Laboratory data

NbCoSn (F-43m, Z = 4, diffraction) by measurement -> volume of the conventional unit cell 210.9 Å³, or 17.57 Å³ per atom
KMgF3 (perovskite, Pm-3m, Z = 1) by measurement -> volume of the conventional unit cell 63.04 Å³, or 12.61 Å³ per atom
ZnCdPt2 (P4/mmm, Z = 1, diffraction) by measurement -> volume of the conventional unit cell 60.89 Å³, or 15.22 Å³ per atom
K2CrO4 (Pnma, Z = 4, diffraction) by measurement -> volume of the conventional unit cell 471.4 Å³, or 16.84 Å³ per atom
BaMg2Si2 (ThCr2Si2 type, I4/mmm, 10 atoms per cell) by measurement -> volume of the conventional unit cell 239.8 Å³, or 23.98 Å³ per atom
Sr2MnMoO6 (P42/n, 40 atoms per cell, diffraction) by measurement -> volume of the conventional unit cell 503.9 Å³, or 12.60 Å³ per atom
Hf6Ni16Si7 (Th6Mn23 type (G phase), Fm-3m, 116 atoms per cell) by measurement -> volume of the conventional unit cell 1478 Å³, or 12.74 Å³ per atom
Li2AuSb (ordered Zintl phase, F-43m, Z = 4) by measurement -> volume of the conventional unit cell 267.2 Å³, or 16.70 Å³ per atom
Nd2MgCu2 (P4/mbm, 10 atoms per cell, X-ray diffraction) by measurement -> volume of the conventional unit cell 232.6 Å³, or 23.26 Å³ per atom
Ru (P63/mmc, 2 atoms per cell, powder, synchrotron X-ray diffraction) by measurement -> volume of the conventional unit cell 27.13 Å³, or 13.56 Å³ per atom
K2EuPWO8 (Ibca, Z = 8, 293 K, diffraction) by measurement -> volume of the conventional unit cell 1696 Å³, or 16.31 Å³ per atom
InN (wurtzite, P63mc, 4 atoms per cell) by measurement -> volume of the conventional unit cell 62.2 Å³, or 15.55 Å³ per atom
BaAl2O4 (P63, 56 atoms per cell, diffraction) by measurement -> volume of the conventional unit cell 837.2 Å³, or 14.95 Å³ per atom
GdNi2B2C (I4/mmm, Z = 2, 298 K) by measurement -> volume of the conventional unit cell 133.8 Å³, or 11.15 Å³ per atom
Na3SiH5O6 (Pbca, Z = 8, diffraction) by measurement -> volume of the conventional unit cell 1187 Å³, or 9.89 Å³ per atom
YCoFe3B (CeCo4B type, P6/mmm, Z = 2, 298 K) by measurement -> volume of the conventional unit cell 155.3 Å³, or 12.94 Å³ per atom
MnSiN2 (orthorhombic wurtzite-derived (beta-NaFeO2 type), Pna21, 16 atoms per cell, 295 K, Pna21 setting, synchrotron powder XRD) by measurement -> volume of the conventional unit cell 174.2 Å³, or 10.88 Å³ per atom
KUHSO7 (Pbca, 88 atoms per cell, 293 K, diffraction) by measurement -> volume of the conventional unit cell 1236 Å³, or 14.04 Å³ per atom
Mo5Si3 (I4/mcm, 32 atoms per cell, powder XRD) by measurement -> volume of the conventional unit cell 456.8 Å³, or 14.28 Å³ per atom
NaMgSb (P4/nmm, 6 atoms per cell, diffraction) by measurement -> volume of the conventional unit cell 165.4 Å³, or 27.57 Å³ per atom
Cs2KMnF6 (I4/mmm, 20 atoms per cell, single crystal, single-crystal X-ray diffraction) by measurement -> volume of the conventional unit cell 369.6 Å³, or 18.48 Å³ per atom
C13H5N2S2 (P-1, 44 atoms per cell, 298 K, diffraction) by measurement -> volume of the conventional unit cell 537.5 Å³, or 12.22 Å³ per atom
CdSe (zincblende, F-43m, Z = 4) by measurement -> volume of the conventional unit cell 220.3 Å³, or 27.54 Å³ per atom
Li2PbF6 (Li2ZrF6 type, P-31m, 9 atoms per cell) by measurement -> volume of the conventional unit cell 101.3 Å³, or 11.26 Å³ per atom
Na (fcc, Fm-3m, 4 atoms per cell, 78 K, induced by plastic deformation at -253 C) by measurement -> volume of the conventional unit cell 152.2 Å³, or 38.05 Å³ per atom
BaVS3 (hexagonal, P63/mmc, Z = 2, X-ray diffraction) by measurement -> volume of the conventional unit cell 220.6 Å³, or 22.06 Å³ per atom
Na3ClO (Pm-3m, 5 atoms per cell) by measurement -> volume of the conventional unit cell 91.12 Å³, or 18.23 Å³ per atom
Tl2Ba2CuO6 (tetragonal Tl-2201, I4/mmm, 22 atoms per cell, single crystal, annealed in N2, quenched from 873 K, Tc 85 K, slightly oxygen deficient, single-crystal X-ray diffraction) by measurement -> volume of the conventional unit cell 345.5 Å³, or 15.70 Å³ per atom
Ru2TiSi (L2_1, Fm-3m, 16 atoms per cell, powder, XRD Rietveld refinement) by measurement -> volume of the conventional unit cell 211.7 Å³, or 13.23 Å³ per atom
HoVO4 (tetragonal zircon type, I41/amd, 24 atoms per cell, 300 K, powder XRD) by measurement -> volume of the conventional unit cell 319 Å³, or 13.29 Å³ per atom
CuS (covellite, P63/mmc, Z = 6) by measurement -> volume of the conventional unit cell 203.8 Å³, or 16.99 Å³ per atom
Cs2Au2Cl6 (tetragonal perovskite superlattice, I4/mmm, 20 atoms per cell) by measurement -> volume of the conventional unit cell 609.8 Å³, or 30.49 Å³ per atom